At the DFT-r2SCAN level, U2AsON (P3m1, no. 156) shows a 6d-projected electron count per U site in the occupied bands of 1.9, an occupied U 6d band centre relative to E_F of -4.20 eV, a 5f-projected electron count per U site in the occupied bands of 2.8, an occupied U 5f band centre relative to E_F of -1.10 eV, a 4s-projected electron count per As site in the occupied bands of 1.4 and an occupied As 4s band centre relative to E_F of -10.47 eV.
According to r2SCAN+DMFT at 600 K with a fixed double counting, Sm2MnCo3Si4 (P-4m2, no. 115) (double counting: fixed, bands: r2scan, kelvin: 600) (remark: 4f levels left out) has a magnetic-ion share of the DMFT DOS at the gap edge where that share is smaller (0 if gapless or if a wide band sets the gap) of 0.00 %.
According to r2SCAN + spin-orbit coupling, CdUO4 (Cmmm) (remark: The holes are so heavy that they may hop rather than move in bands, which the calculation assumes) has a Seebeck tensor component S_aa at 900 K without doping of 914 uV/K, an intrinsic b-axis thermopower at 900 K of 985 uV/K and a thermopower S (undoped, c direction, 900 K) of 357 uV/K.
According to rev-vdW-DF2, Nb3Te2 (I4/mmm) (-0.75% uniaxial strain along [110]) has a N(E) within ~0.2 eV of E_F of 0.489 states/eV per atom, a strain energy per atom of 0.829 meV per atom and a uniaxial stress (+ tensile, − compressive) of -1.487 GPa.
According to MS0, ZrNi2Cu (I4/mmm, no. 139) (constrained to the ZrPd2Cu lattice) has a magnetization M of 0.0 μB/atom.
At the HSE06 + spin-orbit coupling level, MgSn2O3 (Pnma, no. 62) shows a ratio of a-axis electrical conductivity to relaxation time at 900 K without doping of 0.00025 ×10¹⁸ per Ω m s, an intrinsic σ/τ along b at 900 K of 0.00024 ×10¹⁸ per Ω m s and a c-axis electrical conductivity per relaxation time σ/τ of the undoped material at 900 K of 0.00055 ×10¹⁸ per Ω m s.
At the HSE06 + spin-orbit coupling level, hole carriers in NH4LiPO3F (P21/c, no. 14) (remark: The holes are so heavy that they may hop rather than move in bands, which the calculation assumes) shows a thermopower at room temperature for a doping level of 1e+18 cm⁻³ of 818 uV/K, a thermopower at room temperature for a doping level of 1e+19 cm⁻³ of 620 uV/K, a thermopower at room temperature for a doping level of 1e+20 cm⁻³ of 422 uV/K and a thermopower at room temperature for a doping level of 1e+21 cm⁻³ of 224 uV/K.
At the DFT-r2SCAN level, Mn2Ir5ZnB2 (P4/mbm, no. 127) shows a largest spin magnetic moment in an atom-centered sphere of 3.99 μB and an energy difference E_non-AM − E_AM between the most stable non-altermagnetic and altermagnetic orders of -29 meV per magnetic atom.
According to r2SCAN+U, Cu2NiO4 (C2/c, no. 15) has an average QTAIM atomic volume of Cu of 8.6 Å³, an average QTAIM atomic volume of Ni of 8.9 Å³ and an average QTAIM atomic volume of O of 10.5 Å³.
At the DFT-r2SCAN level, RaGa2 (P6/mmm, no. 191) shows an average interband ε₂ between 800 and 2500 nm of 24.
At the DFT-r2SCAN level, α-Gd2S3 (temp. 300 K) shows a lattice thermal conductivity along the a axis within a single 100 nm grain of 1.5 W/(m K), a b-axis κ_ph within one 100 nm crystallite of 2.9 W/(m K) and an intragrain lattice thermal conductivity along c for a grain size of 100 nm of 1.3 W/(m K).
According to DFT-HSE06, Sr2GaGeSe5 (Cmc21, no. 36) has a computed bandgap energy of 0.0 eV.
According to AM05, Hf2Ge (I4/mcm, no. 140) (+4.5% [001]/[110] shear strain) has a N(E) within ~0.2 eV of E_F of 0.390 states/eV per atom.
At the DFT-r2SCAN level, BaAg2S2 (P-3m1, no. 164) shows a V/N of 24 Å³ per atom. As measured, it has a volume of 23.97 Å³/atom (diffraction).
According to DFT-r2SCAN, a neutral Pd vacancy defect (v_Pd) in Y2Pd2In (P4/mbm, no. 127) (Pd-rich growth conditions) has a formation energy before relaxation of 1.69 eV and a net moment change of 0.0 μB.
At the DFT-r2SCAN level, half-Heusler LiZnAs shows a one-dimensional rms displacement of Li atoms at 0 K of 0.089 Å, a one-dimensional rms displacement of Zn atoms at 0 K of 0.047 Å and a one-dimensional rms displacement of As atoms at 0 K of 0.041 Å.
At the DFT-r2SCAN level, NiAl (C2/m, no. 12) shows a stiffness coefficient c46 of 0.8 GPa.
According to r2SCAN+rVV10, NH4Cl (P63mc, no. 186) has a DOS effective mass m_d* of the conduction band of 0.57 m0, an effective DOS N_c (T = 300 K) of 1.1e+19 cm⁻³, a spacing of the two lowest CBs of 1.82 eV, a valence-band hole effective mass of 41 m0, a m_h* (DOS) of 41 m0 and a N_V (300 K) of 6.7e+21 cm⁻³.
According to DFT-r2SCAN, the 119Sn Mössbauer spectrum of Ti5Sn3B (P63/mcm) has an isomer shift at Sn nuclei (CaSnO3 or SnO2 standard) of 1.73 mm/s, a Sn Mössbauer ΔE_Q of 1.36 mm/s, an EFG tensor eigenvalue V_zz for Sn of -15.4 ×10²¹ V/m² and an asymmetry parameter η of the Sn EFG tensor of 0.60.
At the r2SCAN+rVV10 level, LiAuNpTe3 (Cmcm, no. 63) shows a formation energy of -0.8 eV/atom.
According to PET-OMat-S (machine-learned potential), Cd2Zn2STe3 (R3m, no. 160) has a V/N of 30 Å³ per atom.
According to DFT-r2SCAN, Sr2Pd6SnP (R-3m, no. 166) (remark: metallic, and in good metals electrons carry most of the heat) has a ratio of bulk modulus to shear modulus of 4.20, a longitudinal wave velocity of 4.00 km s⁻¹, a transverse wave speed c_T of 1.70 km s⁻¹, an average speed of sound of 1.92 km s⁻¹, a Debye characteristic temperature of 206 K and a minimum lattice thermal conductivity of 0.53 W/(m K).
At the r2SCAN and r2SCAN+rVV10 level, RbCu2TaSe4 (Ama2, no. 40) (remark: signs depend on the cell's orientation) shows a r51 of -1.45 pm/V, a r23 of 1.31 pm/V, a r42 of 1.23 pm/V, a r13 of -1.15 pm/V and a r33 of 0.56 pm/V.
According to r2SCAN+rVV10, a Ba3SnO(100)/cubic TaN(100) junction, coincidence cell 2 has a separation work of 1.25 J m⁻², a smallest cross-interface atomic separation of 2.07 Å and a work function of Ba3SnO minus that of TaN of -0.474 eV.
According to r2SCAN+rVV10 with HSE06 band edges, S substituting for Br (S_Br) in Rb2(OH)Br (P21/m, no. 11) (Δμ at the growth limit of lowest defect ΔH_f) has a midgap formation energy of 1.51 eV.
According to HSE06+BSE, OsO4 (I-42m, no. 121) (at 4 GPa) has a lowest bright exciton energy of 3.180 eV.
At the DFT-HSE06 level, a defect pair of Ta substituting for Hf and Sc substituting for Hf (Ta_Hf–Sc_Hf) in HfO2 (Pca21, no. 29) (remark: shallow levels aren't counted) shows a highest thermodynamically stable charge state of 1 e.
According to DFT-r2SCAN, kesterite Cu2ZnSiSe4 has an α_e of 0.189, a polaronic binding energy of a conduction electron of 6.0 meV, a conduction-band polaron mass of 0.14 m0, a hole Fröhlich coupling constant of 0.464, a hole-polaron binding energy E_b of 15 meV and a mean energy of the longitudinal polar phonons of 32 meV.
At the DFT-r2SCAN level, TiPtAg2 (P21/m, no. 11) shows a density ρ of 11.60 g/cm^3, a ⟨d_NN⟩ of 2.648 Å, a unit-cell parameter a of 4.843 Å, a unit cell dimension b of 4.674 Å, a c lattice constant of 5.804 Å and a ∠(a, c) of the conventional cell of 91.82 deg.
At the DFT-r2SCAN level, Ca3Mg3In8 (Immm, no. 71) shows a computed bandgap energy of 0.0 eV.
At the DFT-r2SCAN level, CsCeO(AsO4) (C2/c, no. 15) shows an average QTAIM atomic volume of Cs of 33.5 Å³, an average QTAIM atomic volume of Ce of 16.6 Å³, an average QTAIM atomic volume of As of 8.1 Å³ and an average QTAIM atomic volume of O of 17.1 Å³.
According to PET-OMat-S (machine-learned potential), Hf2N2Se (P-3m1, no. 164) has a V/N of 15 Å³ per atom.